Calculations on BaNO2V in P4mm with r²SCAN+rVV10 yield an energy of formation of -2.39 eV per atom.
With PBEsol, harmonic, we obtain for Ra2LaBiO6 in R-3 a lowest optical phonon at Γ (negative if imaginary) by PBEsol of 15 cm⁻¹, a highest phonon at Γ without the LO shift by PBEsol of 635 cm⁻¹, a lowest phonon among the waves that double the cell (negative if imaginary) by PBEsol of 42 cm⁻¹, a most imaginary phonon (negative, or 0 if there is none) by PBEsol of 0 cm⁻¹, a top of the phonon spectrum by PBEsol of 636 cm⁻¹ and a mean phonon frequency by PBEsol of 234 cm⁻¹.
With PET-OMAD-S (machine-learned potential), we obtain for HfTiN2 in P-6m2 (on the lattice of HfZrN2) a lowest optical phonon at the zone centre (negative if imaginary) of 138.7 cm⁻¹.
With PBEsol, we obtain for osmium (Os) in P6_3/mmc (at 1.5 GPa) a change in volume of -0.344 %.
Calculations on FeSSe3Zn3 in Pmm2 with HSE06 yield a theoretical least direct gap of 2.88 eV.
Calculations on CaCu5-type LaNi5 in P6/mmm with r2SCAN yield a shear modulus of 62.3 GPa and a Young's modulus of 164 GPa. In experiments on LaNi5 (P6/mmm), the shear modulus is 62.34 GPa (polycrystal, 0 K, resonant ultrasound) and the Young's modulus is 162.8 GPa (0 K, resonant ultrasound).
Calculations on BaSO4 in I41/amd with r2SCAN yield a volume of 16.2 Å³ per atom. Experimentally, BaSO4 (Pnma) has a volume of 14.45 Å³/atom (diffraction).
With PBEsol with the coupling to phonons, we obtain for Ac3CaP2Te2 in R-3m a Sommerfeld coefficient γ of 4.02 mJ/(mol K²).
Calculations on Ag2HgS4Sn in I-4 with PBEsol, harmonic yield a lowest optical phonon at Γ (negative if imaginary) by PBEsol of 27 cm⁻¹, a highest phonon at Γ without the LO shift by PBEsol of 317 cm⁻¹, a lowest phonon among the waves that double the cell (negative if imaginary) by PBEsol of 24 cm⁻¹, a most imaginary phonon (negative, or 0 if there is none) by PBEsol of 0 cm⁻¹, a top of the phonon spectrum by PBEsol of 338 cm⁻¹ and a mean phonon frequency by PBEsol of 162 cm⁻¹.
With r2SCAN, we obtain for BePtSc in Pnma (no spin) a density of 9.23 g/cm³, a cohesive energy of 5.47 eV/atom and a states at Fermi level of 0.489 per eV per atom.
With rev-vdW-DF2, we obtain for Ca3F6Li in R-3m a density of 2.67 g/cm³, an energy above competing phases of 64 meV/atom and a states at Fermi level of 0.10 per eV per atom.
Calculations on Pd3Sc in Pm-3m (on the lattice of TiPd3) with rev-vdW-DF2 yield a lowest optical phonon at the zone centre (negative if imaginary) of 151.4 cm⁻¹.